DFT-r2SCAN predicts that Rb2Gd4Cu4S9 (C2/m) has a ρ_calc of 5.30 g cm⁻³, an energy relative to the most stable decomposition products of 5 meV/atom and an energy of cohesion of 4.77 eV per atom. DFT-PBEsol gives zincblende silicon carbide (+3% [110] uniaxial strain) a hole conductivity effective mass (directional harmonic mean) of 0.490 mₑ, an energy relative to the unstrained structure of 12.46 meV/atom and an axial stress under uniaxial loading (tensile positive) of 12.64 GPa. In the lab, unstrained SiC (3C, F-43m) shows a hole mass of 0.45 m_e. PBE, from the Fermi surface predicts that AlY3 (P63/mmc) has an average unscreened plasma frequency of 2.92 eV. rigid-ion Morse (force field) predicts that delafossite copper aluminum oxide (R-3m) (+1% biaxial (0001) strain at constant perpendicular cell length) (remark: without LO-TO splitting) has a maximum zone-center phonon frequency (no LO-TO splitting) of 929 cm^-1. In the lab, unstrained CuAlO2 (delafossite 3R, R-3m) shows a highest zone-centre phonon of 773 cm⁻¹ (powder, 300 K, Raman spectroscopy). r²SCAN+rVV10 gives hydronium alunite (Al3H9S2O15) (R3m) a ρ_calc of 2.75 g cm⁻³, an energy relative to the most stable decomposition products of 3 meV/atom and an energy of cohesion of 4.62 eV per atom. DFT (LDA) predicts that NbO (Pm-3m) has a lowest ω_opt(Γ) (< 0 if imaginary) of 170.1 cm^-1. DFT-r2SCAN predicts that Heusler AlRu2Ti (remark: doubtful: the average over energy may be far from the value at the Fermi level itself, and can even change the other way) has a density of electronic states g(E) within roughly 0.2 eV on either side of the Fermi level of 0.874 states/eV per atom. GW (G₀W₀@PBE) gives half-Heusler titanium cobalt antimonide (-1.2% biaxial strain parallel to (001)) a calculated minimum direct energy gap of 2.132 eV. DFT-r2SCAN gives K2PdSe2 (Immm) a ρ_calc of 4.20 g cm⁻³, an energy relative to the most stable decomposition products of -54 meV/atom and an energy of cohesion of 3.23 eV per atom. DFT-r2SCAN gives Mo2CH (P63/mmc) a ρ_calc of 8.40 g cm⁻³, an energy of cohesion of 5.19 eV per atom and a DOS at EF of 0.439 per eV per atom. DFT-PBE gives lanthanum chromate(V) (I41/amd) a ρ_calc of 4.61 g cm⁻³, an energy relative to the most stable decomposition products of -39 meV/atom, an energy of cohesion of 6.12 eV per atom and a DOS at EF of 0.84 per eV per atom. DFT (LDA) gives TiTaGe2 (P4/mmm) (remark: doubtful) a Fermi velocity averaged over the Fermi surface of 4.190 10⁵ m/s. DFT-PBEsol gives In2GaP3 (I-4m2) a bulk elastic modulus of 72 GPa. DFT-PBEsol gives VMoN2 (Imm2) a V/N of 9 Å^3/atom. PET-OMat-S (machine-learned potential) predicts that an aluminum substitutional on titanium (Al_Ti) in TiMg2GeO6 (R3) (site fraction 1/4) has a ΔE_sub of 2.0 eV. DFT-r2SCAN predicts that LiCeMgHg (F-43m) has a ρ_calc of 6.57 g cm⁻³, an energy of cohesion of 2.25 eV per atom and a DOS at EF of 0.104 per eV per atom.